First-principles data

formula  space group  case  expt.  method  remark  calculated band gap [eV]
W₂MoO₆  P-31m, no. 162  -  -  HSE03  -  0.00
KLiCu2Cl4  I222  (100) surface, 12.7 Å film  -  HISS  -  4.75
TaNbIn  I4mm  (100) surface, 5.2 Å film  -  HSE06 hybrid DFT  -  0.00
cristobalite-type germanium(IV) oxide  P4₁2₁2, no. 92  -  GeO2 (amorphous): optical gap = 5.63 eV  DFT (PBEsol)  -  3.38
MgHgCd₂S₄  I-42m, no. 121  -  -  HSE06 hybrid DFT  -  2.21
Ta₂CoAl₃  R-3m, no. 166  +0.5% uniaxial strain along [11-20]  -  r2SCAN+rVV10  -  0.00
Nb₅Pd  Cmmm, no. 65  +1% biaxial strain in the (010) plane  -  HSE06 hybrid DFT  -  0.00
GeSiH2Cl2  Pmmn  -  -  HSE06 hybrid DFT  -  3.56
potassium triniobate (KNb₃O₈)  Cmcm, no. 63  on the r2SCAN structure  optical gap = 3.7 eV (at an unstated temperature, on a powder)  HISS  -  4.91
Ta₃W₂V  P4/mmm, no. 123  -  -  r2SCAN+SOC  -  0.00
Zr₃Se₂  I4/mmm, no. 139  -  -  sX-LDA  -  0.00
MnSb₂F₈  C2/m, no. 12  -  -  HSE06 hybrid DFT  -  5.16
ScNbO4  P-4m2  -  ScNbO4 (monoclinic wolframite-type, P2/c): band gap = 4.8 eV (powder, UV-vis diffuse reflectance)  B1WC  -  3.18
FeCuB₂  Imm2, no. 44  -  -  DFT (PBEsol)  -  0.00
Cs₂CdBrCl₃  Immm, no. 71  -  -  HSE06 hybrid DFT  -  4.05
Cs2AgBr7  I4/mmm  -  -  HSE06 hybrid DFT  -  0.47
BaMgS₂  Pmmn, no. 59  -  -  HSE06 hybrid DFT  -  3.25
CsMgAgS₂  Cmme, no. 67  +3% biaxial strain in the (010) plane, other dimensions held  -  HISS+SOC  -  3.80
AgSc2Au  Fm-3m  -  -  r2SCAN-L  -  0.00
HgSbP  P3m1  -  -  DFT (PBEsol)  -  0.00
La2YBiO4Te2  Amm2  -  -  rSCAN  -  1.41
CaCdPH (11-20) surface  P6₃mc, no. 186  10.5 Å film  -  DFT-LDA  -  1.14
W₃Al  Cmcm, no. 63  -  -  r2SCAN meta-GGA  -  0.00
Ba3Mg2Cu2Bi4  P-3m1  +2% biaxial strain in the (0001) plane  -  B1WC  doubtful: the run may have ended in a false, metastable or unconverged electronic or spin state  0.30